Calculated properties

r2SCAN+rVV10 predicts that monoclinic VSn₂PtS₈ (P2/m, #10) (uniaxial [100] strain of -1.2%) has an average DOS within approximately ±0.4 eV of the Fermi level of 0.277 states/eV per atom, a spin polarization near the Fermi level of 55.07 %, a largest single-site spin moment (m_max) of 1.276 μ_B, an E_strain of 1.161 meV/atom and a uniaxial stress σ (positive in tension) of -1.454 GPa.
optPBE-vdW predicts that HfAuAgZn (Imm2) has an average DOS within approximately ±0.4 eV of the Fermi level of 0.413 states/eV per atom.
r2SCAN meta-GGA predicts that W substituting for Ti in Ti3AuH3 (Pm-3n) (1 in 12) has an average DOS within approximately ±0.4 eV of the Fermi level of 0.516 states/eV per atom.
r2SCAN meta-GGA gives Ni5AuSn6 (R-3) (-2.25% biaxial strain in the (0001) plane) an average DOS within approximately ±0.4 eV of the Fermi level of 0.451 states/eV per atom, an E_strain of 10.44 meV/atom and a half-trace of the in-plane stress tensor (compression negative) of -4.051 GPa.
DFT (PBEsol) gives ZrPt2Si3 (I4/mmm) an average DOS within approximately ±0.4 eV of the Fermi level of 0.339 states/eV per atom.
DFT (PBEsol) gives monoclinic RuWMoO₈ (Cm, #8) (+1.5% biaxial strain parallel to (100), zero out-of-plane strain) an average DOS within approximately ±0.4 eV of the Fermi level of 0.245 states/eV per atom and a half-trace of the in-plane stress tensor (compression negative) of 7.443 GPa.
r2SCAN+rVV10 gives CsCl-type ScAl an average DOS within approximately ±0.4 eV of the Fermi level of 0.458 states/eV per atom.
vdW-DF3-opt2 predicts that trigonal Ba₃Nb₂TiO₉ (P-3m1, #164) has an average DOS within approximately ±0.4 eV of the Fermi level of 0.247 states/eV per atom.
DFT (PBEsol) gives cubic MnGa₄ (Im-3m, #229) ((001) plane strained biaxially by +1%) an average DOS within approximately ±0.4 eV of the Fermi level of 0.412 states/eV per atom, an ω_max(Γ) of the simulation cell of 340.5 cm^-1, a largest single-site spin moment (m_max) of 1.083 μ_B, an E_strain of 2.046 meV/atom and a half-trace of the in-plane stress tensor (compression negative) of 1.911 GPa. As measured, unstrained MnGa4 (cubic PtHg4 type, Im-3m) has an ordered moment of 0.8 μB (for Mn, 1.5 K, neutron powder diffraction).
r2SCAN meta-GGA predicts that Sc3IrZn2 (I4/mmm) (+1% biaxial strain in the (001) plane) has an average DOS within approximately ±0.4 eV of the Fermi level of 0.539 states/eV per atom, an E_strain of 1.834 meV/atom and a half-trace of the in-plane stress tensor (compression negative) of 1.663 GPa.
DFT-LDA gives Co2PdPtFe8 (C2/m) an average DOS within approximately ±0.4 eV of the Fermi level of 1.068 states/eV per atom, a spin polarization near the Fermi level of -38.11 % and a largest single-site spin moment (m_max) of 2.608 μ_B.
HISS predicts that tetragonal ordered Ta₂.₅Nb₀.₅Ru (I4/mmm, #139) has an average DOS within approximately ±0.4 eV of the Fermi level of 0.339 states/eV per atom, a Hill-averaged shear modulus GH of 122.1 GPa, a Young's modulus (Voigt–Reuss–Hill average) of 315.6 GPa, an ω_max(Γ) of the simulation cell of 255.8 cm^-1, an energy of mixing ΔE_mix (reference states: Ta₃Ru and Nb₃Ru, both in space group P4/mmm) of -13.97 meV/atom and a Hill-averaged Poisson ratio of 0.292.
DFT (PBEsol) gives Sn3GeSi2 (P-1) (remark: doubtful: it relaxed to a cell whose proportions differ from the given one's by over 8%) an average DOS within approximately ±0.4 eV of the Fermi level of 0.102 states/eV per atom, an ω_max(Γ) of the simulation cell of 398.5 cm^-1 and an energy of mixing ΔE_mix (reference states: Ge₂Si and Sn₂Si, both in space group Imma) of 9.417 meV/atom.
SOGGA predicts that a V_Ta[0] center in a sheet of NiTa₂S₆ (cell size N_atoms = 27) has an average DOS within approximately ±0.4 eV of the Fermi level of 0.201 states/eV per atom.
rVV10 gives monoclinic HfZr₂S₂Te₃Se (Cm, #8) an average DOS within approximately ±0.4 eV of the Fermi level of 0.252 states/eV per atom and an energy of mixing ΔE_mix (reference states: HfZr₂S₂Se₄ and HfZr₂S₂Te₄, both in space group Cm) of 5.332 meV/atom.
DFT (PBEsol) predicts that tetragonal Pd₃AgCu₂ (P4/mmm, #123) has an average DOS within approximately ±0.4 eV of the Fermi level of 1.054 states/eV per atom.
r2SCAN meta-GGA gives a Ba_Sr center in tetragonal SrMg₄Ge₃ (P4/mmm, #123) (1-in-4 replacement) an average DOS within approximately ±0.4 eV of the Fermi level of 0.133 states/eV per atom.
HSE06 hybrid DFT predicts that tetragonal MgPd₂Ag (P4/mmm, #123) has an average DOS within approximately ±0.4 eV of the Fermi level of 0.225 states/eV per atom.
LDA (VWN) gives Sb substituting for Mo in TaMoN (P4/nmm) (25% Sb) an average DOS within approximately ±0.4 eV of the Fermi level of 0.419 states/eV per atom.
HSE06 hybrid DFT predicts that a Zn_Cu center in trigonal Y₂CuAl₃ (P3m1, #156) (1-in-4 replacement) has an average DOS within approximately ±0.4 eV of the Fermi level of 0.303 states/eV per atom.
optB86b-vdW predicts that Ni6PtGe4 (P3m1) has an average DOS within approximately ±0.4 eV of the Fermi level of 0.581 states/eV per atom.
r2SCAN meta-GGA gives a Cu_Au center in tetragonal Pd₂AuGa₂ (P4/mbm, #127) (1-in-6 replacement) an average DOS within approximately ±0.4 eV of the Fermi level of 0.280 states/eV per atom.
HSE06 hybrid DFT gives trigonal Sc₃Pd₂Cu (P-3m1, #164) (fixed Sc₃Au₂Cu cell) an average DOS within approximately ±0.4 eV of the Fermi level of 0.561 states/eV per atom.
HSE06 hybrid DFT predicts that La6CoZn2 (P-62m) has an average DOS within approximately ±0.4 eV of the Fermi level of 0.978 states/eV per atom.